Crystal; Space group; Case; Method; Result; experiment
Lu₃Pt₅Al₆; No. 71; compare: mixture; DFT-PBEsol; "volume in PBEsol 16.93 Å³ per atom; formation energy in PBEsol -1.102 eV per atom"; -
LiAl(SO4)2; P-4; compare: mixture; DFT-PBEsol; "volume in PBEsol 15.08 Å³ per atom; formation energy in PBEsol -1.907 eV per atom"; -
PtGa; No. 198; compare: structure; DFT-PBEsol; "volume in PBEsol 14.73 Å³ per atom; formation energy in PBEsol -0.664 eV per atom"; formation enthalpy = -114.6 kJ/mol (298 K, direct synthesis calorimetry)
full-Heusler YPd₂Sb; -; compare: elements; DFT-PBEsol; "volume in PBEsol 18.90 Å³ per atom; formation energy in PBEsol -0.877 eV per atom"; -
CoSnO₃; No. 148; compare: mixture; DFT-PBEsol; "volume in PBEsol 11.21 Å³ per atom; formation energy in PBEsol -1.199 eV per atom; largest moment on an atom in PBEsol 2.44 μB"; -
CsCu3Se2; P-3m1; compare: mixture; DFT-PBEsol; "volume in PBEsol 28.47 Å³ per atom; formation energy in PBEsol -0.380 eV per atom"; -
CuZr₃Te₆; No. 157; compare: mixture; DFT-PBEsol; "volume in PBEsol 26.57 Å³ per atom; formation energy in PBEsol -0.776 eV per atom"; -
TlLu(PO₄)₂; No. 12; compare: mixture; DFT-PBEsol; "volume in PBEsol 13.21 Å³ per atom; formation energy in PBEsol -2.323 eV per atom"; -
La₂Rh₃Ge₅; No. 72; compare: mixture; DFT-PBEsol; "volume in PBEsol 18.38 Å³ per atom; formation energy in PBEsol -0.887 eV per atom"; -